First-principles data

[GGA-PBE] Hf2Ni2SiGe in P-4m2: calculated bandgap energy = 0.61 eV
[r²SCAN] LaIn₃ in No. 221 (remark: without LO-TO splitting): ω_max(Γ) = 142 cm^-1
[r²SCAN] B2 AuCd in No. 221: planar-surface αs = 16 %, −Re(ε)/Im(ε) at a wavelength of 633 nm = 1.03, reflectance at 633 nm = 76 %, T_vis (daylight, 10 nm thick film) = 20 %, reflectivity difference ΔR between polarisations at λ = 633 nm = 0 points, middle principal plasma frequency normalised by the highest = 1
[r²SCAN] Mn₃GeN₄ in No. 121: net magnetization = 0.38 Bohr magnetons per atom
[GGA-PBEsol] zinc-blende GaP: conduction-band effective mass = 0.32 m_e; vs measured: electron mass 0.35 m_e (298 K)
[r²SCAN] PaRu in No. 63: density ρ = 13.36 g/cm^3, E_hull (compound itself excluded from the hull) = -192 meV atom⁻¹, cohesive energy Ec = 6.96 eV/atom, Fermi-level density of states = 0.87 per eV per atom
[r²SCAN] 2H-TaS₂ in No. 194: width of the transparency window above the lowest plasmon = 0.27 eV, width of the photon-energy interval showing hyperbolic behaviour = 0.46 eV, metric chroma (C*) = 8, CIELAB lightness = 56, CIE a* = 2, CIE 1976 colour parameter b* = -8
[r²SCAN] LuCuO₂ in No. 166: ε_inf = 4.79, minimum optical phonon frequency at q = 0 = 113 cm^-1, top of the phonon spectrum at Γ with the LO–TO correction applied = 722 cm^-1
[PBE+D3] cubic ZnTe: calculated bandgap energy = 1.24 eV; vs measured: band gap 2.3 eV (zincblende)
[GGA-PBEsol] cubic BAs in No. 216, under 5 GPa: polycrystalline shear modulus in the Voigt-Reuss-Hill approximation = 135.3 GPa, E_Hill = 316.3 GPa, elastic modulus C11 = 300.5 GPa, elastic modulus C12 = 88.57 GPa, elastic modulus C44 = 159.3 GPa; vs measured: BAs (F-43m) at ambient pressure: C11 291 GPa (single crystal, 295 K, picosecond interferometry), C44 173 GPa (single crystal, 295 K, picosecond interferometry); BAs (cubic, F-43m) at ambient pressure: Young's modulus 388 GPa (single crystal), C12 79.5 GPa (single crystal, 298 K); BAs (zincblende, F-43m) at ambient pressure: shear modulus 128 GPa (single crystal, averaged)
[PBEsol on HSE06 bands + SOC] ScYAlN₃ in No. 156: one-third of the trace of the electron mobility tensor at room temperature = 495.4 cm²/(V s), electron mobility (⊥ c, 300 K) = 498.6 cm²/(V s), c-axis component of the electron mobility tensor at room temperature = 489.0 cm²/(V s), orientation-averaged mobility of holes at room temperature = 312.2 cm²/(V s), basal-plane hole mobility at room temperature = 211.2 cm²/(V s), out-of-plane (c-axis) hole mobility at room temperature = 514.1 cm²/(V s)
[r²SCAN] LuGaTe₂ in No. 227: density ρ = 6.87 g/cm^3, E_hull (compound itself excluded from the hull) = 113 meV atom⁻¹, cohesive energy Ec = 3.90 eV/atom
[r²SCAN] ZnMnS2 in Pna21: maximum magnetic moment on an individual atom = 4.14 Bohr magnetons, saturation magnetization = 0.00 T, energetic preference for ferromagnetism over the lowest-lying alternative ordering = -103 meV per magnetic atom
[HSE06 with charge correction, with the valence edge from PBE+U shifted to HSE06] Ca in 10 nm of Ga28In8N36: level position in the gap, Et − E_VBM = 0.6113 eV
[GGA-PBE] RhAl₃ in No. 221: mean atomic volume = 14.5 Å³/atom
[DFT-LDA] K₃InCl₆ in No. 225, under 1.5 GPa: conduction-band effective mass = 0.43 m_e
[r2SCAN+U] KBaMnIO₆ in No. 216: mean atomic volume = 13.4 Å³/atom
[GGA-PBEsol] Na3As-type Li₃P (remark: doubtful): mean atomic volume = 14.6 Å³/atom; vs measured: volume 14.63 Å³/atom (167 K, diffraction)
[r2SCAN+rVV10] CdUO4 in Cmmm: mean atomic volume = 14.1 Å³/atom; vs measured: volume 14.09 Å³/atom (diffraction)
[GGA-PBEsol] Sr₂HfPbO₆ in No. 225 (remark: doubtful): orientationally averaged effective hole mass (harmonic average) = 1.208 m_e
[LDA (VWN)] Au₂Bi in No. 227: density of electronic states g(E) within roughly 0.2 eV on either side of the Fermi level = 0.222 states/eV per atom
[r2SCAN+rVV10] RbNbCl₃ in No. 194: net magnetization = 0.00 Bohr magnetons per atom
[GGA-PBE] Li₅CuCl₆ in No. 156, neutral V(Li) (site 3 of 5), supercell size: 36 atoms, reference: pure elements: formation energy E_f = 3.20 eV
[the Bethe-Salpeter equation (on r2SCAN's bands)] LiBeB₄N₅ in No. 57: first bright exciton's total oscillator strength = 4.31 per nm³, E(S1) − E(T1) = 156.2 meV, oscillator strength f of the lowest-energy bright exciton, maximized over light polarization = 12.9 per nm³, lowest singlet exciton binding energy from the Bethe–Salpeter equation = 0.819 eV, E(first bright exciton) − E(S1) = 0.000 meV, splitting between the lowest singlet and the first non-dark singlet = 0.000 meV
[vdW-DF-C09] Rb₂MoAgCl₆ in No. 225, neutral Mo(Cl), supercell size: 30 atoms, reference: pure elements (remark: doubtful: it includes the strain energy of another functional's geometry): formation energy E_f = 7.13 eV
[GGA-PBEsol] Zn₆S₅Se in No. 115, uniaxial strain ∥ [110]: +3%: energy difference ΔE with respect to the unstrained lattice = 3.239 meV atom⁻¹, uniaxial stress (tension positive) = 1.818 GPa
[r2SCAN+rVV10] LaThTe2Cl3 in P4/nmm: mean atomic volume = 28.4 Å³/atom
[r2SCAN+rVV10] W₃S₁₆ in No. 1: mean atomic volume = 22.6 Å³/atom
[GGA-PBE] WMo₂ in No. 139: bulk elastic modulus = 274 GPa
[r²SCAN] YFeCo₄ in No. 187: density ρ = 7.52 g/cm^3, E_hull (compound itself excluded from the hull) = 45 meV atom⁻¹, cohesive energy Ec = 4.73 eV/atom, Fermi-level density of states = 0.64 per eV per atom
[GGA-PBEsol] ZnO in F-43m, +2.4% biaxial strain in the (001) plane, other dimensions held: average nearest-neighbor distance = 2.006 Å, shortest Zn–neighbor distance in the first coordination shell = 2.006 Å, maximum first-shell Zn–neighbour separation r_max = 2.006 Å
[GGA-PBEsol] Co3NiAl4 in Im-3m: density ρ = 6.258 g/cm^3, average nearest-neighbor distance = 2.455 Å, a-axis length = 5.670 Å, average distance from Ni to its 8 nearest neighbors = 2.455 Å, average distance from Co to its 8 nearest neighbors = 2.455 Å